Fe₃Co₃Ni (I4mm), +2.4% isotropic strain within the (110) plane by DFT-r2SCAN => volume 11.3 Å³ per atom
CdPH (Ama2) by DFT-r2SCAN => volume 18.5 Å³ per atom
Nb₂MnIn (P4/mmm) by DFT-r2SCAN => volume 17.0 Å³ per atom
HfCuSi₂ (P4/nmm) by DFT-r2SCAN => volume 15.1 Å³ per atom
Na₄Pt₂O (I4/mmm) by DFT-r2SCAN => volume 15.8 Å³ per atom
Sc₂BiTe (R-3m) by r²SCAN+rVV10 => volume 26.0 Å³ per atom
ScBi₂O₄Cl (P4/mmm) by DFT-r2SCAN => volume 15.8 Å³ per atom
Mg₃Rh₄Ga (P4/mmm) by DFT-r2SCAN => volume 14.3 Å³ per atom
YbZrSb (P4/nmm) by DFT-r2SCAN => volume 26.0 Å³ per atom
Ge (I4/mmm) by DFT-r2SCAN => volume 24.2 Å³ per atom [experimental value: Ge (Fd-3m): volume = 22.64 Å³/atom (298 K, diffraction)]
Zr₃TlC₂Sb (P3m1) by DFT-r2SCAN => volume 18.2 Å³ per atom
PbLa₃I₃ (I4₁32) by r²SCAN+rVV10 => volume 38.7 Å³ per atom [experimental value: volume = 37.55 Å³/atom (293 K, diffraction)]
NiPt₂Au₉ (C2/m), +1.5% isotropic strain within the (001) plane by DFT-HSE06 => volume 16.8 Å³ per atom
Ca₂Pd₄Ga₃Ge (P-4m2) by DFT-r2SCAN => volume 18.8 Å³ per atom
MnPd (P4/mmm) by DFT-PBEsol => volume 14.2 Å³ per atom [experimental value: volume = 14.84 Å³/atom (diffraction)]
LaRh (Cmcm) by revPBE => volume 24.4 Å³ per atom